hexagonal diamond Si, +1% [0001] uniaxial strain by GFN1-xTB (tight binding) => computed E_g 0.46 eV [experimental value: unstrained Si (4-layer polytype, P63/mmc): band gap = 1.2 eV (optical transmission)]
La₃Ga₂Al₃ (Cmcm) by r²SCAN => computed E_g 0.00 eV
C₆H₈O₄ (P1) by HSE => computed E_g 4.72 eV
Cu2ZrTe3 (C2/m) by HSE => computed E_g 0.29 eV
LuOI (P4/nmm) by HSE => computed E_g 4.20 eV
CaScTaNbO3N3 (R3) by HSE => computed E_g 3.22 eV
Ba₂Zr₆BBr₁₇ (I4/m) by HSE => computed E_g 1.57 eV
RbKUO4 (I4mm) by HSE => computed E_g 3.86 eV
CClF₃ (Cmc2₁), at 4 GPa by rVV10 => computed E_g 6.30 eV
LiNbO₂ (P6₃/mmc) by r2SCANh => computed E_g 2.39 eV
Be4S3O (P-43m), on the lattice of Be4Se3O by HSE => computed E_g 3.58 eV
cubic GeTe by HSEsol => computed E_g 0.37 eV [experimental value: GeTe (amorphous): optical gap = 0.7 eV (298 K, Tauc gap)]